DFT results

Mn2RhGe3 [Cmmm] / r²SCAN / volume: 16.0 Å³/atom
Ba2LaNbO6 [I4/m] / r²SCAN / volume: 16.2 Å³/atom; vs observed: Ba2LaNbO6 (C2/m): volume 15.61 Å³/atom (300 K, diffraction)
Sb2Se2Te [R-3m], -2% uniaxial strain along [0001] / LDA / volume: 26.9 Å³/atom; vs observed: unstrained Sb2Se2Te (R3m): volume 28.79 Å³/atom (diffraction)
PtSnTe [Pca2_1] / r²SCAN / volume: 23.4 Å³/atom
ZrNiCuAl [F-43m] / r²SCAN / volume: 14.5 Å³/atom
CaC2-type LuC2 [I4/mmm] / vdW-DF-cx / volume: 12.4 Å³/atom
AgCrF7 [Pnma] / r²SCAN / volume: 14.6 Å³/atom
K3TaO4 [I-42m] / r²SCAN / volume: 21.7 Å³/atom
perovskite rubidium calcium hydride, +2.4% (001) biaxial strain / HSE03 / volume: 19.3 Å³/atom; vs observed: unstrained RbCaH3 (Pm-3m): volume 18.80 Å³/atom (diffraction)
LuNiP [P63/mmc] / r²SCAN / volume: 15.9 Å³/atom
HfRhP [Pnma], +1.5% biaxial strain in the (001) plane / PBEsol / volume: 15.0 Å³/atom
Mn6NiBi2 [P-62m], -2% (10-10) biaxial strain / HSE06 / volume: 19.7 Å³/atom
C6H2Cl3NO2 [P-1] / r2SCAN+rVV10 / volume: 13.8 Å³/atom; vs observed: volume 14.80 Å³/atom (293 K, diffraction)
ordered Ti0.5Hf0.5B [Amm2] / HSE06 / volume: 11.7 Å³/atom
W2ReC3 [P-62c] / PBEsol / volume: 10.1 Å³/atom
FeNiIrZn [I-4m2] / r²SCAN / volume: 12.6 Å³/atom
Na2HCl [P4/mmm] / HSE06 / volume: 19.7 Å³/atom
Rb3Mn2Se4 [C2/c] / r2SCAN+rVV10 / volume: 31.2 Å³/atom
CrNi12Ga3 [P4/mmm] / r²SCAN / volume: 11.0 Å³/atom
Y4RhIn [C2/c] / r²SCAN / volume: 27.8 Å³/atom
calcium manganate (CaMnO3) [Cmcm] / r2SCAN+U / volume: 10.3 Å³/atom
CsMg4PAs2 [P4/mmm], at a pressure of 1.5 GPa / HSE06 / volume: 25.2 Å³/atom
rock-salt ScN [Fm-3m], +0.5% biaxial strain in the (001) plane / PBEsol / volume: 11.3 Å³/atom; vs observed: unstrained ScN (Fm-3m): volume 10.94 Å³/atom (diffraction)
strontium hafnium selenide (SrHfSe3) [I4/mcm] / PBEsol / volume: 26.0 Å³/atom
Ti6Co2Zn [Immm] / r²SCAN / volume: 15.4 Å³/atom
ScRuIn5 [P4/mmm] / HSE06 / volume: 21.8 Å³/atom
Pt3InGa5 [Imm2] / r²SCAN / volume: 18.2 Å³/atom
Y3Rh2Ga [P4/mmm] / r²SCAN / volume: 20.9 Å³/atom
ordered HgS0.5Te0.5 [R3m] / Stillinger-Weber (force field) / volume: 29.0 Å³/atom
Sr2YFeO6 [Fm-3m] / HSEsol (remark: not the ground state) / volume: 12.5 Å³/atom
HfGe3O8 [P2] / r²SCAN / volume: 9.9 Å³/atom
TiMn2Se6 [P-3m1], at a pressure of 4 GPa / rev-vdW-DF2 / volume: 18.7 Å³/atom